Calculations on Ca3Y2TaN6 (C2/m, No. 12) with r²SCAN yield a magnetic moment per atom of 0.03 μ_B/atom. With r²SCAN+D3(BJ), we obtain for Sr2FeO3Cl (P4/nmm, No. 129) a magnetic moment per atom of 0.70 μ_B/atom. With vdW-DF3-opt2, we obtain for BaRuB (P4/nmm, No. 129) a magnetic moment per atom of 0.16 μ_B/atom. With PBEsol, we obtain for Pb2RuBiO6 (P21/c, No. 14) (remark: not the ground state) a magnetic moment per atom of 0.27 μ_B/atom. With r²SCAN+U, we obtain for AcCoNbO6 (C2, No. 5) a magnetic moment per atom of 0.00 μ_B/atom. Calculations on RbPrTe2 (R-3m, No. 166) with PBEsol yield a magnetic moment per atom of 0.50 μ_B/atom. Calculations on K2AgPbF8 (P-1) with r²SCAN yield a magnetic moment per atom of 0.08 μ_B/atom. When Ni2MnSb (Fm-3m) is measured, the saturation moment per atom is 0.8175 μB (low-temperature magnetization). Calculations on L21 Ni2MnSb with r²SCAN yield a magnetic moment per atom of 1.06 μ_B/atom. With r²SCAN, we obtain for VCr3 (Cmcm) a magnetic moment per atom of 0.14 μ_B/atom. Calculations on Li4WO5 (P-1) with r²SCAN+U yield a magnetic moment per atom of 0.00 μ_B/atom. Calculations on Zn4MnS5 (P3m1, No. 156) with r²SCAN yield a magnetic moment per atom of 0.00 μ_B/atom. With r²SCAN, we obtain for La2Ru3Ga5 (Ibam, No. 72) a magnetic moment per atom of 0.05 μ_B/atom. Calculations on NiCo3F8 (P1) with r²SCAN+U yield a magnetic moment per atom of 0.00 μ_B/atom. Calculations on Li4CrOsO6 (C2, No. 5) with r²SCAN+U yield a magnetic moment per atom of 0.00 μ_B/atom. Calculations on SrEuAu2P2 (P-3m1, No. 164) with r²SCAN yield a magnetic moment per atom of 1.17 μ_B/atom. Calculations on VSnO4 (Cmmm) with mBEEF yield a magnetic moment per atom of 0.17 μ_B/atom. With r²SCAN, we obtain for FeCuGe4 (I4/mcm, No. 140) a magnetic moment per atom of 0.00 μ_B/atom. Calculations on Ba7Ca2 (P-62m, No. 189) with r²SCAN yield a magnetic moment per atom of 0.00 μ_B/atom. Calculations on Hf2CrN3 (Immm, No. 71) (-1.5% equibiaxial strain in (001)) with r²SCAN yield a magnetic moment per atom of 0.43 μ_B/atom. With HSEsol, we obtain for Y7MoSi8O28 (P1, No. 1) (remark: the magnetic order is undecided) a magnetic moment per atom of 0.07 μ_B/atom. With r²SCAN, we obtain for Mn4NiPt5 (Pmmm, No. 47) a magnetic moment per atom of 0.00 μ_B/atom. Calculations on NbNi3Se5 (P3m1, No. 156) with r²SCAN+rVV10 (remark: the magnetic order is undecided) yield a magnetic moment per atom of 0.00 μ_B/atom. Calculations on ScPd2Pb (Fm-3m, No. 225) with r²SCAN yield a magnetic moment per atom of 0.00 μ_B/atom. Calculations on SrSc3As3 (P21/m, No. 11) with r²SCAN (remark: the magnetic order is undecided) yield a magnetic moment per atom of 0.12 μ_B/atom. Calculations on NaCd2PuO6 (R3) with r²SCAN yield a magnetic moment per atom of 0.10 μ_B/atom. With r²SCAN+U+rVV10, we obtain for Pb3VBr2Cl6 (C2/m, No. 12) a magnetic moment per atom of 0.00 μ_B/atom. Calculations on LiAl3V2S8 (Imm2, No. 44) with r²SCAN (remark: the magnetic order is undecided) yield a magnetic moment per atom of 0.29 μ_B/atom. Calculations on BeInAlTe4 (I-4) with r²SCAN yield a magnetic moment per atom of 0.00 μ_B/atom. With r²SCAN, we obtain for V5NiRh6 (Immm, No. 71) a magnetic moment per atom of 0.00 μ_B/atom. Calculations on FeBi2F8 (C2/m, No. 12) with PBEsol yield a magnetic moment per atom of 0.36 μ_B/atom. In the lab, Fe3O4 (Fd-3m) shows a saturation moment per atom of 0.586 μB (magnetite, 0 K). Calculations on magnetite (triiron tetraoxide) with r²SCANh yield a magnetic moment per atom of 0.57 μ_B/atom. Calculations on Al3CP3ON6 (P-6, No. 174) with r²SCAN yield a magnetic moment per atom of 0.00 μ_B/atom.